Values from experiment

H5C4SIN2 (Pbca, Z = 8, 100 K, diffraction) | measured | volume of the unit cell 1457 Å³
ZnH8C4Br2O2 (P21/c, Z = 4, 150 K, diffraction) | measured | volume of the unit cell 832.7 Å³
C2H4ON8 (P-1, 60 atoms per cell, 298 K, diffraction) | measured | volume of the unit cell 558.3 Å³
Gd2Mo3O12 (Pba2, Z = 4, diffraction) | measured | volume of the unit cell 1158 Å³
Li (β, fcc, Fm-3m, 4 atoms per cell) | measured | volume of the unit cell 83.97 Å³
Mg(OH)2 (brucite, trigonal, P-3m1, 5 atoms per cell, 300 K, synchrotron powder X-ray diffraction) | measured | volume of the unit cell 41.1 Å³
Mg3Sb2 (trigonal, CaAl2Si2-type, P-3m1, Z = 1, 299.45 K, synchrotron powder XRD) | measured | volume of the unit cell 130.3 Å³
NiH8C2S2N4Cl2 (Cc, Z = 4, 100 K, diffraction) | measured | volume of the unit cell 1016 Å³
KCeS2 (R-3m, hexagonal axes, Z = 3) | measured | volume of the unit cell 337.5 Å³
IrV3 (A15, Pm-3n, 8 atoms per cell) | measured | volume of the unit cell 109.9 Å³
TiNi2Sn (full-Heusler cubic, Fm-3m, 16 atoms per cell, powder) | measured | volume of the unit cell 226.4 Å³
BaBiClO2 (Cmcm, Z = 4, single crystal, single-crystal X-ray diffraction) | measured | volume of the unit cell 432.1 Å³
UH8C6O6 (P-1, 42 atoms per cell, 293 K, diffraction) | measured | volume of the unit cell 442.8 Å³
CsGaSe3 (P21/c, Z = 4, diffraction) | measured | volume of the unit cell 646.9 Å³
PbTiO3 (cubic perovskite, Pm-3m, 5 atoms per cell, 808 K) | measured | volume of the unit cell 62.1 Å³
LiNbO3 (R3c, Z = 6, stoichiometric, hexagonal axes) | measured | volume of the unit cell 317.9 Å³